Measured properties

- K2UTe3 (C2/m, Z = 4, diffraction): unit cell volume (experimental) 897.1 Å³
- Na6Sn2S7 (C2/c, 60 atoms per cell, diffraction): unit cell volume (experimental) 1483 Å³
- BaCaVP2O9 (P21/c, Z = 4, diffraction): unit cell volume (experimental) 729.8 Å³
- Ba2Nb5O9 (P4/mmm, Z = 1, diffraction): unit cell volume (experimental) 212.6 Å³
- LiH (rock-salt, Fm-3m, Z = 4, single crystal, 298 K, 7LiH isotopic composition, x-ray diffraction): unit cell volume (experimental) 68.2 Å³
- Co(PdTe)2 (Ibam, Z = 4, single crystal, 295 K, single-crystal X-ray diffraction): unit cell volume (experimental) 366.3 Å³
- InNi2 (Ni2In type, P63/mmc, Z = 2, β form): unit cell volume (experimental) 77.6 Å³
- TaTe2 (C2/m, Z = 6, diffraction): unit cell volume (experimental) 473.8 Å³
- TmMgGa (P-62m, 9 atoms per cell, diffraction): unit cell volume (experimental) 195.8 Å³
- TaBe12 (ThMn12 type, I4/mmm, Z = 2): unit cell volume (experimental) 229.5 Å³
- TbH2 (cubic, Fm-3m, 12 atoms per cell): unit cell volume (experimental) 144.4 Å³
- Na2VPO6 (P21/c, Z = 4, 296 K, diffraction): unit cell volume (experimental) 542.9 Å³
- Co21Sb2B6 (Cr23C6 type (tau), Fm-3m, Z = 4): unit cell volume (experimental) 1189 Å³
- Li2SrSiS4 (tetragonal, I-42m, 16 atoms per cell): unit cell volume (experimental) 321.8 Å³
- KCaVO4 (Pnma, 28 atoms per cell, powder X-ray diffraction): unit cell volume (experimental) 402.8 Å³
- ThO2 (thorianite, Fm-3m, 12 atoms per cell): unit cell volume (experimental) 177.5 Å³
- SiO2 (α-cristobalite, P41212, 12 atoms per cell): unit cell volume (experimental) 171.2 Å³
- IrMo3 (A15, Pm-3n, Z = 2): unit cell volume (experimental) 122 Å³
- MoB (α, MoB type, I41/amd, 16 atoms per cell): unit cell volume (experimental) 164.1 Å³
- CeAl2 (MgCu2 type (C15 Laves), Fd-3m, 24 atoms per cell, powder, X-ray diffraction): unit cell volume (experimental) 522.6 Å³
- Eu3Sb5O12 (I-43m, Z = 4, diffraction): unit cell volume (experimental) 1344 Å³
- ZnH4C2O6 (C2/c, Z = 4, 293 K, diffraction): unit cell volume (experimental) 498.2 Å³
- Cs3Tl2Cl9 (K7_2 type, R-3c, hexagonal axes, Z = 6): unit cell volume (experimental) 2616 Å³
- Cu2HgSnSe4 (tetragonal, I-42m, 16 atoms per cell, XRD): unit cell volume (experimental) 387.9 Å³
- KNiP3O9 (R3, hexagonal axes, 42 atoms per cell, diffraction): unit cell volume (experimental) 612.2 Å³
- ZrN (rocksalt, Fm-3m, Z = 4, diffraction): unit cell volume (experimental) 96.39 Å³
- Y2SiO5 (C2/c, 64 atoms per cell, diffraction): unit cell volume (experimental) 885.3 Å³
- Hf3Ge (Ti3P type, P42/n, Z = 8): unit cell volume (experimental) 646.3 Å³
- FeF3 (VF3 type, R-3c, hexagonal axes, Z = 6): unit cell volume (experimental) 311.9 Å³
- Sr2NbAlO6 (Fm-3m, Z = 4, 295 K, X-ray powder diffraction): unit cell volume (experimental) 470.7 Å³
- SmRhIn5 (P4/mmm, 7 atoms per cell, single crystal, single-crystal X-ray diffraction): unit cell volume (experimental) 158.8 Å³
- PuRu (CsCl type, Pm-3m, Z = 1): unit cell volume (experimental) 38.03 Å³